According to DFT-PBEsol, BaAg4Zn4 [No. 87] has a volume of 20.6 Å³/atom.

At the r2SCAN+U level, BaFe2O4 [P21] shows a volume of 16.3 Å³/atom. As measured, BaFe2O4 (Cmc21) has a volume of 15.40 Å³/atom (diffraction).

At the r2SCAN+rVV10 level, Sr3AlSb3 [No. 64] shows a volume of 34.1 Å³/atom.

At the DFT-HSE06 level, B19 MoRh [No. 51] (under uniaxial strain of +2.4% in the [010] direction) shows a volume of 14.4 Å³/atom.

At the HSE06+D3(BJ) level, TiMoReS6 [No. 8] (3 GPa) shows a volume of 16.0 Å³/atom.

According to r2SCAN+rVV10, NbNi2Zn3 [P4/mmm] has a volume of 12.8 Å³/atom.

According to PET-OMAD-S+D3(BJ) (machine-learned potential), CdIn2S4 [R3m] has a volume of 23.2 Å³/atom. In the lab, CdIn2S4 (Fd-3m) shows a volume of 22.48 Å³/atom (diffraction).

According to PBEsol+D3(BJ), CaSn2S3 [No. 164] (4.5 GPa) has a volume of 21.5 Å³/atom.

According to GFN1-xTB (tight binding), AsBi3Se2Te4 [No. 44] has a volume of 26.1 Å³/atom.

At the DFT-PBEsol level, CrTc2C2 [No. 194] shows a volume of 9.9 Å³/atom.

At the DFT-HSE06 level, Ga3AsBi2 [No. 156] shows a volume of 28.9 Å³/atom.

At the DFT-HSE06 level, ZrIr5P [No. 123] shows a volume of 14.8 Å³/atom.

At the DFT-r2SCAN level, Ni3Pt [No. 194] shows a volume of 12.0 Å³/atom.

At the DFT-r2SCAN level, TeS [No. 1] (remark: doubtful: it relaxed to a cell whose proportions differ from the given one's by over 8%) shows a volume of 30.4 Å³/atom.

According to DFT-PBEsol, Co4Ni2AlIn5 [I4/mmm] has a volume of 14.1 Å³/atom.

According to r2SCAN+U, Ba2Pr2Co4O11 [No. 10] has a volume of 12.6 Å³/atom.